Zn2Sc2O5 [R3m] by a hybrid's calculation of manganese's light (HSE06 ΔSCF on r²SCAN+U's structure, scaled to measurement) -> emission energy E<sub>em</sub> of Mn²⁺ 2.033 eV